First-principles data

According to r²SCAN, for the best-conducting or the mean polarisation, ScNi2Al (space group Fm-3m) has a lowest plasmon energy for the electric field along the most conductive direction or averaged over directions of 15.53 eV. At the an optimally tuned hybrid (PBE-based) level, Ga1 O4 Sb1 (space group P2/c) shows a tuned short-range Fock exchange fraction α of 26.2 % and a WF spread Ω for the orbital used to tune the hybrid of 0.86 Å². At the optB88-vdW level, ordered Hg₀.₅Zn₀.₅Se (space group R3m) shows a lowest zone-center optical phonon frequency (negative if imaginary) of 41.53 cm^-1. According to r²SCAN, Li10Ca2O7 (space group P-3m1) has a density of 2.47 g/cm³, an E_hull (compound itself excluded from the hull) of 11 meV atom⁻¹ and a cohesive energy of 4.33 eV/atom. At the LAK level, CdAg (space group Pm-3m) shows an average volume per atom of 20.8 Å³ per atom. Measurements on CdAg (Pm-3m) find a volume of 18.46 Å³/atom (diffraction). At the r²SCAN+U+rVV10 level, LiMnO2 (space group Cm) shows a maximum local moment m_max of 3.29 μB, a saturation magnetization of 0.00 T and a lowest energy among non-FM spin configurations, referenced to FM of -59 meV per magnetic atom. Experiment gives LiMnO2 (Pmmn) an ordered moment of 3.69 μB (for Mn, at 11 K, by neutron diffraction, on a powder). At the GGA-PBEsol level, AgCuS (space group Cmcm) shows a compression modulus of 53 GPa. According to r²SCAN, Ba2 Mg2 N4 Sn1 (space group Ibam) has a magnetic moment of 0.00 μ_B/atom. According to r²SCAN, Pd1 Sb3 Zr5 (space group P6₃/mcm) has a density of 8.08 g/cm³, an E_hull (compound itself excluded from the hull) of -40 meV atom⁻¹, a cohesive energy of 5.30 eV/atom and a N(EF) of 0.60 per eV per atom. According to GGA-PBEsol, As1 Ba2 Bi1 O6 (space group Cmc2₁) has a largest e33 over all crystal orientations of 0.36 C/m², a maximum longitudinal piezoelectric coefficient d33 of 3.1 pC/N, a highest longitudinal piezoelectric g constant of 27.2 mV m/N, a largest shear piezoelectric strain constant of 13.0 pC/N, a dh of 5.9 pC/N and a maximum thickness-mode coupling k_t² for longitudinal bulk acoustic waves of 0.8 %. At the GGA-PBEsol level, HfAu2Al (space group Fm-3m) shows a compression modulus of 160 GPa. At the r²SCAN, of the electrons alone level, Ca1 Rb4 Sb2 (space group R-3m) shows a birefringence of 0.097 and an index of refraction of 2.541. According to GGA-PBEsol, Ir1 Ni1 (space group P-3m1) has a heat of formation of 0.10 eV/atom. According to GGA-PBE, Co6 Ge6 Mg1 (space group P6/mmm) has an average volume per atom of 13.2 Å³ per atom. Experimentally, Co6 Ge6 Mg1 (P6/mmm) has a volume of 13.27 Å³/atom (diffraction). At the r²SCAN+rVV10 level, Ba1 Na1 P7 (space group P2₁/m) shows a density of 2.74 g/cm³, an E_hull (compound itself excluded from the hull) of 19 meV atom⁻¹ and a cohesive energy of 3.65 eV/atom. At the r²SCAN+U level, Cl1 F5 Ti2 (space group Cm) shows a density of 2.74 g/cm³ and an E_hull (compound itself excluded from the hull) of 32 meV atom⁻¹. At the r²SCAN level, cubic K₃Bi (space group Fm-3m) shows an average volume per atom of 39.9 Å³ per atom. Measurements on K3Bi (P63/mmc) find a volume of 45.17 Å³/atom (diffraction). According to r²SCAN, Ga2 Nb1 Zn1 (space group I-4m2) has a heat of formation of -0.27 eV/atom. At the HSE level, Al1 Bi2 I5 (space group P2₁/m) shows a calculated smallest valence-to-conduction band separation at the same k-point of 1.81 eV. According to r²SCAN, Ba2 Cr1 O3 (space group Immm) has a maximum local moment m_max of 2.79 μB, a saturation magnetization of 0.00 T and a lowest energy among non-FM spin configurations, referenced to FM of -160 meV per magnetic atom. At the PBE+D3(BJ) level, a sheet of TiSnS4 (space group P2/m) (2 layers) shows a cleaving energy of 0.42 J m⁻². According to LDA, Li1 Mo3 O8 Y1 (space group P3m1) has a density of 5.88 g/cm³. When it is measured, the density is 5.72 g/cm³ (powder). At the PBEsol+DMFT at 600 K, paramagnetic level, double perovskite Ca₂FeOsO₆ (double counting: following, kelvin: 600) shows a gap in the paramagnetic DMFT spectral function of 0.0 eV, a largest long-lived local moment along one axis in paramagnetic DMFT of 4.3 μB and a highest DMFT-calculated instantaneous local moment along the quantization axis of 4.36 μB. Experiment gives Ca2FeOsO6 (P21/c) a band gap of 1.2 eV. According to PBEsol0, K2PdBr4 (space group P4/mmm) (+1% uniaxial strain along [001]) has a calculated direct band gap of 3.202 eV. Experimentally, unstrained K2PdBr4 (P4/mmm) has an optical gap of 1.82 eV (single crystal, 8 K, optical absorption). According to r²SCAN, Ni12 P7 Zn2 (space group R-3) has a width of the hyperbolic energy window of 0.00 eV, a chroma in the L*a*b* color space of 7, a L* value of 72, an a* of 0.00, a CIE b* of 7 and a smallest eigenvalue of the plasma frequency tensor of 4.18 eV. At the r²SCAN+U level, KCoF4 (space group C2/m) shows a calculated E_gap of 2.74 eV. According to r²SCAN, Lu2 O5 U1 (space group Cm) has an average volume per atom of 14.1 Å³ per atom. According to r²SCAN+U, Cl2 F4 K3 Ti1 (space group Pmna) has a maximum local moment m_max of 0.68 μB, a saturation magnetization of 0.00 T and a lowest energy among non-FM spin configurations, referenced to FM of -10.8 meV per magnetic atom. At the HSE level, Cs1 Pb1 Sb1 (space group Imm2) shows a calculated E_gap of 0.90 eV. At the r²SCAN+rVV10 level, Mn2 Na1 Sb1 Se1 (space group I4mm) shows a mh* along the heaviest direction of 17.19 m₀, a splitting between the top two valence bands at the VBM of 0.66 eV, a closest approach in energy of the next band to the lowest conduction band in the vicinity of the CBM of 0.10 eV and a minimum VB1–VB2 splitting over states near the VBM of 0.56 eV. At the r²SCAN level, Cr1 Fe1 O3 (space group Pnma) shows an average volume per atom of 10.7 Å³ per atom. According to GFN1-xTB (tight binding), 2H-SiC (space group P63mc) (-0.5% biaxial strain in the (10-10) plane) has an average volume per atom of 11.2 Å³ per atom. In the lab, unstrained SiC (P63mc) shows a volume of 10.34 Å³/atom (diffraction).